Formula & Symmetry & Case & Theory & V/N [Å^3/atom] & measured \\
\hline
MoNi2Si3 & #26 & - & DFT-r2SCAN & 12.8 & - \\
IrGaO4 & #109 & - & r2SCAN+D3(BJ)-ATM+SOC & 10.2 & - \\
monoclinic Ga2S3 & - & - & PET-OMAD-S (machine-learned potential) & 21.3 & volume = 21.34 Å³/atom (294 K, diffraction) \\
BaY2Se3 & #164 & - & MACE-MPA-0 (machine-learned potential) & 27.8 & - \\
ordered NaI0.5Cl0.5 & #166 & - & r2SCAN+rVV10 & 27.0 & - \\
CsGeSbI6 & #149 & at 2 GPa & PBE0 & 43.0 & - \\
Cd3Zn2Se3TeS & Cm & - & Stillinger-Weber (force field) & 26.1 & - \\
V12FeCo3 & #47 & - & DFT-r2SCAN & 12.3 & - \\